Heusler Co<sub>2</sub>TiSn by DFT (r2SCAN) => spin moment of Co 1.26 μB [lab value: ordered moment 1.03 μB (for Co, Moment per Co)]
Si<sub>0.75</sub>Ge<sub>0.25</sub>/Si<sub>0.5</sub>Ge<sub>0.4375</sub>Sn<sub>0.0625</sub> interface (substrate: Si<sub>0.75</sub>Ge<sub>0.25</sub>(001)) by HSE06 + spin-orbit coupling => electron barrier from the first layer into the second 0.0884 eV, hole barrier from the first layer into the second -0.390 eV, calculated first layer's gap 1.02 eV, calculated second layer's gap 0.719 eV
M'-LuTaO<sub>4</sub>(010) [P2/c], 2 O termination above Lu, from the bulk band edges by DFT (r2SCAN) => surface electron affinity 3.44 eV
tetragonal BaAu<sub>2</sub>SnSb [I-4m2] by r2SCAN+rVV10 => calculated band gap with spin-orbit coupling 0.00 eV
Na2PrSmSe4 [P2/m] by r2SCAN+rVV10 (remark: 4f levels left out) => energy above hull 2 meV/atom, density 5.07 g/cm³
PbCdSnSe3 [P3m1], on the lattice of PbCdSnS3 by DFT-PBEsol (remark: without LO-TO splitting) => highest zone-center phonon frequency 183 cm⁻¹
monoclinic Tl<sub>3</sub>PaI<sub>2</sub>Br<sub>6</sub> [C2/m] by r2SCAN+rVV10 => electrons per atom (filled shells, I 5p) 5.4, band centre from the valence band top (filled shells, I 5p) -0.86 eV, electrons per atom (filled shells, Br 4p) 5.1, band centre from the valence band top (filled shells, Br 4p) -3.00 eV
orthorhombic LaCmAu<sub>2</sub> [Pbcm] by DFT (r2SCAN) => largest atomic moment 6.93 μB, magnetisation 0.00 T, size of the spin polarisation at Fermi level 0.00 %, lead of parallel spins over the best other order -37 meV per magnetic atom
WMoPt2 [Pmm2] by rSCAN => calculated band gap 0.00 eV
orthorhombic ScPdZn [Cmcm] by DFT (r2SCAN) => highest phonon energy 30 meV
MoB [I41/amd], at 300 K by DFT (r2SCAN) => frequency below which heat is carried (50%) 138 cm-1, frequency below which heat is carried (90%) 197 cm-1
tetragonal Sc<sub>2</sub>HfAl<sub>9</sub> [P4/mmm] by PBEsol + spin-orbit coupling => resistivity rise at 300 K 0.40 % per K, resistivity at 77 K 0.90 μΩ cm, resistivity of 8nm wire along best of three axes at 300 K 30 μΩ cm, current weighted mean free path at 300 K 17 nm, Drude lifetime at 300 K 18 fs, electronic thermal conductivity by Wiedemann Franz at 300 K 76 W/(m K)
monoclinic Sr<sub>2</sub>Cu<sub>2</sub>ZrS<sub>5</sub> [C2/m] by r2SCAN + spin-orbit coupling (remark: The undoped crystal's own electrons and holes change the coefficient by 10 μV/K or more up to 10¹⁸ per cm³ at 300 K, up to 10¹⁹ at 600 K and up to 10²⁰ at 900 K, and the second set's often at heavier doping and lower temperature too. Those values, of which some even have their sign reversed, hang on the gap, and on giving electrons and holes the same relaxation time. r2SCAN usually makes a gap too narrow. HSE06 gives these bands a gap of 0.91 eV) => undoped conductivity over relaxation time (best conducting, 300 K) 0.011 ×10¹⁸ per Ω m s, undoped conductivity over relaxation time (best conducting, 600 K) 0.55 ×10¹⁸ per Ω m s, undoped conductivity over relaxation time (best conducting, 900 K) 2.7 ×10¹⁸ per Ω m s, undoped conductivity over relaxation time (second, 300 K) 0.0053 ×10¹⁸ per Ω m s, undoped conductivity over relaxation time (second, 600 K) 0.23 ×10¹⁸ per Ω m s, undoped conductivity over relaxation time (second, 900 K) 1.0 ×10¹⁸ per Ω m s
orthorhombic B<sub>4</sub>P<sub>3</sub>As [Amm2] by DFT (r2SCAN) => bulk modulus 163 GPa
tetragonal CaNi<sub>2</sub>Cu<sub>4</sub>(100) [I4/mmm], 9.3 Å film by N12 => calculated band gap 0.00 eV
SrCoIrGe2 [I-4m2] by DFT (r2SCAN) => states at the Fermi level 0.28 per eV per atom
tetragonal Ca<sub>2</sub>BeH<sub>2</sub>F<sub>4</sub> [I-42m] by r2SCAN+rVV10 => volume 13.0 Å³ per atom
orthorhombic InAlP<sub>2</sub>Se<sub>8</sub> [P222] by r2SCAN and r2SCAN+rVV10 => refractive indices for light polarised (along a) 2.276, refractive indices for light polarised (along b) 2.269, refractive indices for light polarised (along c) 2.212
GaPO<sub>4</sub> (01−12)/Au (001) interface by r2SCAN+rVV10 => spacing 2.05 Å
hexagonal Zr<sub>7</sub>Pt<sub>3</sub> [P6<sub>3</sub>mc] by DFT (r2SCAN) => volume 21.6 Å³ per atom
alpha-Cu(IO<sub>3</sub>)<sub>2</sub>, at 300 K by DFT (r2SCAN) => frequency below which heat is carried in 100 nm grains (50%) 43 cm-1, frequency below which heat is carried in 100 nm grains (90%) 141 cm-1
Co2VS3 [P21/m] by r2SCAN+rVV10 => field gradient Vzz (V) -0.69 ×10²¹ V/m², field gradient's asymmetry (V) 0.26, quadrupole coupling size (V) 0.863 MHz, highest NQR line (V) 0.184 MHz
rhombohedral Hf<sub>2</sub>NbFe<sub>8</sub>Al [R3m] by DFT (r2SCAN) => quadrupole coupling size (Al) 0.884 MHz, highest NQR line (Al) 0.265 MHz
cubic NiCuAl<sub>2</sub> [Fm-3m] by phonons alone in r2SCAN, at 300 K => mean free path of electrons at 300 K in r2SCAN 22.2 nm